Computed values

compound  symmetry  system  functional  remark  result  observed
HgZnSe2  I-42d  Li on Zn's site  DD-RSH-CAM  further charges may be stable  transition level above valence band (+1/-1) 0.24 eV; transition level below conduction band (+1/-1) 1.12 eV  -
AgKS  Pnma  -  r2SCAN+rVV10  -  gap slope with pressure 91.3 meV/GPa; computed gap slope with log volume -1.35 eV; computed least direct gap slope with log volume -1.91 eV; hydrostatic bulk modulus 14.8 GPa  -
La4CoRh  C2/m  -  r²SCAN  -  bulk modulus 25 GPa  -
zinc blende ZnO  -  -  Boltzmann equation in r2SCAN  -  share of the lattice thermal conductivity that is tunnelling between modes at 300 K by the Boltzmann equation in r2SCAN 0.50 %; ratio of the best direction's lattice thermal conductivity to the worst's at 300 K by the Boltzmann equation in r2SCAN 1.00; lattice thermal conductivity in its worst direction at 300 K by the Boltzmann equation in r2SCAN 52.96 W/(m K); mean width of the phonons, as a share of their frequency, at 300 K by the Boltzmann equation in r2SCAN 0.72 %; mean lattice thermal conductivity in r2SCAN at 300 K 53.0 W/(m K)  ZnO (wurtzite, P63mc): thermal conductivity = 0.54 W/(cm K) (300 K)
1T-hafnium diselenide  P-3m1  sheared by +1.12% between the [11-20] and [1-100] axes  MACE-MPA-0+D3(BJ) (machine-learned potential)  -  energy relative to the unstrained cell 0.470 meV/atom; shear stress 0.561 GPa  -
Hf4IrBi2  I4/mcm  -  r²SCAN  -  mean Bader charge (Hf) 1.21 e; mean Bader charge (Ir) -2.32 e; mean Bader charge (Bi) -1.27 e  -
InMg4Sn4  I4/m  -  r²SCAN  -  absorption of a small sphere in water (400 to 700 nm) 7.0 μm²/μm³; absorption of a small sphere in water (700 to 1350 nm) 1.5 μm²/μm³  -
Mn3FeAs4  P2/m  -  r²SCAN  -  resistivity times mean free path along worst axis 16.5 ×10⁻¹⁶ Ω m²; spin polarisation of current 81 %  -
CuMg3Pd2  P4/mmm  -  r²SCAN  -  quadrupole coupling size (Cu) 0.378 MHz; highest NQR line (Cu) 0.189 MHz  -
glassy In-Ga-O (cation ratio In:Ga = 71:29)  -  -  r2SCAN+rVV10  a learned potential made the glass; this method failed its lab check; its conductivities tend to be low  Allen-Feldman thermal conductivity (100 K) 0.438 W/(m K); Allen-Feldman thermal conductivity (150 K) 0.574 W/(m K); Allen-Feldman thermal conductivity (200 K) 0.668 W/(m K); Allen-Feldman thermal conductivity (250 K) 0.733 W/(m K); Allen-Feldman thermal conductivity (400 K) 0.832 W/(m K); Allen-Feldman thermal conductivity (500 K) 0.862 W/(m K)  -
C10H10O3  P-1  -  r2SCAN+rVV10  -  mean Bader basin volume (C) 9.7 Å³; mean Bader basin volume (H) 5.8 Å³; mean Bader basin volume (O) 15.6 Å³  -
HgNa2O2  I4/mmm  H_i defect  r2SCAN with HSE06 band edges  further charges may be stable  unpaired electrons (charge +1) 0.00; unpaired electrons (charge 0) 1  -
rubidium zinc phosphate  P2_1  -  a hybrid's calculation of manganese's light (HSE06 ΔSCF on r2SCAN+U's structure, scaled to measurement)  -  energy of Mn²⁺'s emission 2.36 eV  -
AuGe2Li  P-6m2  -  HSE  doubtful: the gap is so narrow that the bands may be inverted  hole mass (harmonic mean over directions) 0.471 m_e  -
famatinite Cu3SbS4  I-42m  -  r²SCAN  -  energy of formation -0.31 eV per atom  formation enthalpy = -200 kJ/mol (298 K, EMF)
Al3GaLa  I4mm  V_Al^0 defect (5-fold site), periodic cell with 45 atoms  r²SCAN  -  density of states within about 0.4 eV of the Fermi level 0.427 states/eV per atom  -
MoSe8Ta2W  P3m1  -  rVV10  -  elastic constant C33 57.44 GPa; elastic constant C44 9.81 GPa; Poisson's ratio (Hill average) 0.273  -
Nd(HSeO3)(SeO3)·2H2O  P2_12_12_1  -  r2SCAN+rVV10  4f levels left out  energy above hull 0.0 meV/atom; density 3.78 g/cm³  -
BrFeO3Sr2  P4/nmm  -  LDA  -  net moment 0.62 μB per atom  -
AgZnZr  I4mm  -  AM05  -  volume 17.4 Å³ per atom  -
Tm2Ru2O7  Fd-3m  at 600 K  r²SCAN  -  median free path (heat carriers) 33 nm; median speed (heat carriers) 3.1 km/s; median lifetime (heat carriers) 9.1 ps  -
BaPb2Te3  Immm  -  r2SCAN+rVV10 shifted to the HSE06 gap  -  refractive index at 589 nm (along a) 4.76; refractive index at 589 nm (along b) 6.15; refractive index at 589 nm (along c) 4.53  -
AlLa2Te  Cmcm  -  r2SCAN+D4  -  density of states within about 0.2 eV of the Fermi level 0.692 states/eV per atom  -
SrTeO4  Pbcn  at 300 K  r²SCAN  -  frequency below which heat is carried (50%) 48 cm-1; frequency below which heat is carried (90%) 191 cm-1  -
rock-salt CaTe  Fm-3m  (110) surface, ending in half a plane of CaTe over CaTe  r2SCAN+rVV10  -  outer atoms move out from slab middle (Ca) -0.29 Å; outer atoms move out from slab middle (Te) 0.03 Å  -
AuNbTi  P2_1/m  -  r²SCAN  -  field gradient Vzz (Ti) -1.61 ×10²¹ V/m²; field gradient's asymmetry (Ti) 0.05; quadrupole coupling size (Ti) 9.59 MHz; highest NQR line (Ti) 2.05 MHz; field gradient Vzz (Nb) -7.40 ×10²¹ V/m²; field gradient's asymmetry (Nb) 0.24  -
Cs5Au4I  P4/mmm  -  r²SCAN  -  mean electron mass 0.39 electron masses  -
CoCr2O4(100) (Fd-3m)/LaCuOS(001) (P4/nmm) interface  -  -  r2SCAN+rVV10 with HSE06 band edges  -  valence offset (film less substrate) -1.08 eV; conduction offset (film less substrate) -0.08 eV  -
SrYS2  P4/mmm  -  r²SCAN  -  resistivity times mean free path along worst axis 20.4 ×10⁻¹⁶ Ω m²  -
FrCmCl4  P-1  -  r2SCAN+rVV10 shifted to the HSE06 gap  -  onset of direct absorption at 1 per μm 6.03 eV; computed onset above band gap 0.13 eV; onset of direct absorption at 10 per μm 6.17 eV; direct absorption at 589 nm 0.00 per μm; efficiency of an ideal solar cell 0.5 μm thick by direct absorption 0.0 %  -
Tl2CuNpCl8  P2/m  -  r2SCAN+rVV10  -  electron mass (along b) 1.0 m_e; electron mass (along [101]) 1.9 m_e  -
TbSF  P4/nmm  interstitial Tb, in the growth that favours it most  r2SCAN with HSE06 band edges  further charges may be stable  formation energy with Fermi level in mid gap 3.31 eV  -